Simulation summary

| compound | space group | system | expt. | theory | remark | result |
|---|---|---|---|---|---|---|
| Rb₂Ni₃NpS₆ | Fmmm | - | - | r²SCAN | - | volume 24 Å³ per atom |
| WNi2 | Cmcm | - | - | r²SCAN+rVV10 | - | density of states within about 0.2 eV of the Fermi level 0.424 states/eV per atom |
| NaGeAs | P6₃mc | - | - | r²SCAN | - | calculated band gap 0.5 eV |
| 2H-aluminium nitride | - | Li_Al-C_N associate | - | HSE | C_N–Li_Al can rearrange into a lower defect | binding energy (positive if they attract) (Fermi level at mid-gap) -0.41 eV; binding energy (positive if they attract) (Fermi level at the conduction band's bottom) -1.63 eV; binding energy (positive if they attract) (between neutral defects) 1.14 eV |
| ordered Mg₀.₂₅Cd₀.₇₅O | P4̄3m | -0.75% uniaxial strain along [110] | - | MACE-MPA-0+D3(BJ) (machine-learned potential) | - | energy relative to the unstrained cell 0.165 meV/atom; uniaxial stress, positive in tension -0.468 GPa |
| CaYRhPt | P4mm | - | - | r²SCAN | metallic, and in good metals electrons carry most of the heat | bulk over shear modulus 2.58; longitudinal sound speed 3.94 km/s; transverse sound speed 1.99 km/s; mean sound speed 2.23 km/s; Debye temperature 243 K; minimum lattice thermal conductivity 0.59 W/(m K) |
| Na3Tl3PbCl8 | R-3m | - | - | r²SCAN+rVV10 | - | field gradient Vzz (Na) -0.145 ×10²¹ V/m²; field gradient's asymmetry (Na) 0.35; quadrupole coupling size (Na) 0.366 MHz; highest NQR line (Na) 0.186 MHz; field gradient Vzz (Tl) -6.29 ×10²¹ V/m²; field gradient's asymmetry (Tl) 0.13 |
| Bi₂Te₂Se | R3̄m | - | formation enthalpy = -112 kJ/mol | HSE06+D3 | - | formation energy -0.3 eV per atom |
| ordered Zr₀.₅Ti₀.₅As | P6₃mc | - | - | r²SCAN | - | volume 19 Å³ per atom |
| Ca₂PtSi₂ | P4/mbm | - | - | r²SCAN | - | wavelength (dip in reflectance) 650 nm; reflectance (dip in reflectance) 39 % |
| CdC10N2H8I2 | Cmmm | - | - | r²SCAN and r²SCAN+rVV10 | has imaginary modes | electronic permittivity 3.45; ionic permittivity 1.52; refractive index 1.86; birefringence 0.262; reflectance below the gap 0.090; electronic polarisability 34.1 Å³ per formula unit |
| HfGeS3 | Pnma | - | - | r²SCAN and r²SCAN+rVV10 | - | electronic permittivity 7.20; ionic permittivity 8.52; refractive index 2.68; birefringence 0.452; reflectance below the gap 0.209; electronic polarisability 18.5 Å³ per formula unit |
| Ti3Sn | Cmcm | - | - | HSE | - | lowest optical phonon at the zone centre (negative if imaginary) 97.49 cm⁻¹ |
| ScZrCu₂Sn₂ | P3m1 | - | - | r²SCAN | - | states at the Fermi level per eV per atom of its element (Sc 3d) 0.74; states at the Fermi level per eV per atom of its element (Zr 4d) 1.12; states at the Fermi level per eV per atom of its element (Cu 3d) 0.10; states at the Fermi level per eV per atom of its element (Sn 5s) 0.009; states at the Fermi level per eV per atom of its element (Sn 5p) 0.16 |
| Ca₃La₃In₂ | R3̄m | (0001) slab | - | r²SCAN | - | surface energy 0.7 J/m² |
| O as an interstitial at the interface of NiGe(212) on Ge(001) | - | 1.55×10¹⁴ per cm² | - | r²SCAN | another sort of site lies lower; the contact is strongly strained; an idealized interface; this method failed its lab check | energy relative to the main interface site (as an interstitial, in the interior of Ge) 0.76 eV; energy relative to the main interface site (as an interstitial, in the interface) 0.00 eV; energy relative to the main interface site (in place of Ni, in the interface) 0.07 eV; energy relative to the main interface site (as an interstitial, in the interior of NiGe) 1.92 eV; energy relative to the main interface site (in place of Ni, in the interior of NiGe) 1.51 eV |
| AgSn | Cmcm | - | - | GGA-PBEsol | - | density of states within about 0.2 eV of the Fermi level 0.369 states/eV per atom; mean Fermi velocity 10.07 10⁵ m/s; Drude plasma energy (mean over directions) 7.478 eV; resistivity times mean free path, ρλ (mean over directions) 10.40 10⁻¹⁶ Ω m² |
| K₂LiVO₄ | Cmc2₁ | - | K2LiVO4 (C2/m): volume = 15.24 Å³/atom (diffraction) | r²SCAN | - | volume 15 Å³ per atom |
| Ca₄ZnO₅ | I4 | holes | - | r²SCAN with spin–orbit coupling | - | highest power factor over relaxation time (300 K) 35 ×10¹⁰ W/(m K² s); highest power factor over relaxation time (600 K) 40 ×10¹⁰ W/(m K² s); highest power factor over relaxation time (900 K) 42 ×10¹⁰ W/(m K² s) |
| TaZn₃Ga₃ | R3̄m | - | - | r²SCAN | - | field gradient Vzz (Ta) -3.34 ×10²¹ V/m²; field gradient's asymmetry (Ta) 0.00; quadrupole coupling size (Ta) 256 MHz; highest NQR line (Ta) 54.8 MHz; field gradient Vzz (Zn) -8.42 ×10²¹ V/m²; field gradient's asymmetry (Zn) 0.51 |
| Zr₂Nb₂Zn | I4/mmm | - | - | PET-OMAD-S (machine-learned potential) | - | lowest optical phonon at the zone centre (negative if imaginary) 89.86 cm⁻¹ |
| Ru₄Zn₂GaGe | P4/mmm | - | - | SevenNet-l3i5 (machine-learned potential) | - | lowest optical phonon at the zone centre (negative if imaginary) 62.34 cm⁻¹ |
| TaW4Si10 | I4/mmm | - | - | r²SCAN | - | mean Bader charge (Ta) 0.91 e; mean Bader charge (W) 0.12 e; mean Bader charge (Si) -0.14 e |
| Ga2TeSe | Pnma | - | - | PET-OMat-S+D3(BJ) (machine-learned potential) | without LO-TO splitting | highest zone-center phonon 287 cm⁻¹ |